According to HSEsol, Cu2InAlTe4 in I-4 has a calculated band gap of 1.6 eV.
According to r2SCAN meta-GGA, MnZrSe₃ in C2/m, #12 has a calculated band gap of 0.6 eV.
According to r2SCAN meta-GGA, SrCoIrP2 in I-4m2 has a calculated band gap of 0.0 eV.
According to HSE06 hybrid DFT, GaAs₃O₉ in Cc, #9 has a calculated band gap of 4.6 eV.
At the r2SCAN+D3(BJ) level, SnSSe in Pmn2₁, #31 shows a calculated band gap of 1.0 eV. In the lab, SnSSe (alloy, P-3m1) shows a band gap of 1.59 eV (nanostructure, diffuse reflectance).
According to r2SCAN meta-GGA, BaCa2YPt in P4/mmm has a calculated band gap of 0.0 eV.
At the HSE06 hybrid DFT level, a random alloy of Ba1.3Ca0.7CuO3 in Immm shows a calculated band gap of 2.7 eV.
According to HSE06 hybrid DFT, PbBrF in P4/nmm has a calculated band gap of 3.5 eV.
At the HSE06+D3 level, In₂TeS₄ in C2/m, #12 (ε_biax = -2.25% in the (001) plane) shows a calculated band gap of 1.9 eV.
At the HISS level, a sheet of Ni3GaTe2 (two layers, turned 180°, Te over Ni) shows a calculated band gap of 0.0 eV.
At the HSEsol level, ZrInSeS in R3m, #160 shows a calculated band gap of 0.0 eV.
At the TPSSh level, NaInBiH in P6₃mc, #186 shows a calculated band gap of 0.5 eV.
At the HSE06 hybrid DFT level, AgTlTe in Cmcm shows a calculated band gap of 0.8 eV.
At the r2SCAN meta-GGA level, Sc3CoGa3Ge2 in P-62m shows a calculated band gap of 0.0 eV.
At the PBEsol+DMFT level, Zr₂PdCu in P4/mmm, #123 (uniaxially strained by -1% along [110]) shows a calculated band gap of 0.0 eV.
According to HSE06 hybrid DFT, Sr₅BiNi₂O₁₀ in I4/mmm, #139 has a calculated band gap of 0.0 eV.
According to HSE06 hybrid DFT, FrOsF₆ in R-3m, #166 has a calculated band gap of 3.8 eV.
At the HSE06 hybrid DFT level, KLiReF₆ in P-31c, #163 shows a calculated band gap of 4.2 eV.
According to DFT-LDA, Cs2RbAsF6 in Fm-3m has a calculated band gap of 4.3 eV.
At the HSE06 hybrid DFT level, Li₂MnIrO₆ in C2, #5 shows a calculated band gap of 1.8 eV.
At the evGW0@r2SCAN level, Sr₂Ca₂Bi₂S in I4/mmm, #139 (uniaxially strained by -4.5% along [001]) shows a calculated band gap of 1.2 eV.
At the r2SCAN meta-GGA level, Ba₂In₆Sn₃ in P-62m, #189 shows a calculated band gap of 0.0 eV.
According to HSE06 hybrid DFT, the (11-20) surface of MgLa2NbO6 in R-3 (11.4 Å film) has a calculated band gap of 1.2 eV.
According to HSE06 hybrid DFT, LaNiRhSb₂ in P4/nmm, #129 has a calculated band gap of 0.0 eV.
According to HSE06 hybrid DFT, PbS₃ in P2₁/m, #11 (P = 1.5 GPa) (remark: doubtful) has a calculated band gap of 0.4 eV.
At the DFT (PBEsol) level, Fe₅Sn in P2/m, #10 shows a calculated band gap of 0.0 eV.
At the r2SCAN meta-GGA level, Heusler Co₂MnGa in Fm-3m, #225 shows a calculated band gap of 0.0 eV. Experimentally, Co2MnGa (Fm-3m) has a band gap of 0 eV (a metal, no gap).
According to HSE06 hybrid DFT, La₃Ti₄O₁₂ in Pnma, #62 has a calculated band gap of 0.4 eV.
At the HSE06 hybrid DFT level, ZrMo₃S₂Te₆ in P3m1, #156 (lattice parameters set to TiMo₃S₂Te₆ values) shows a calculated band gap of 0.0 eV.
At the r2SCANh level, RbY(TeO₃)₂ in Pnma, #62 shows a calculated band gap of 4.2 eV.
According to r2SCAN+rVV10, Ba₃AuO₄ in I4/mmm, #139 has a calculated band gap of 2.2 eV.
According to r2SCAN meta-GGA, Sr₂CaSn₂ in P4/mbm, #127 has a calculated band gap of 0.0 eV.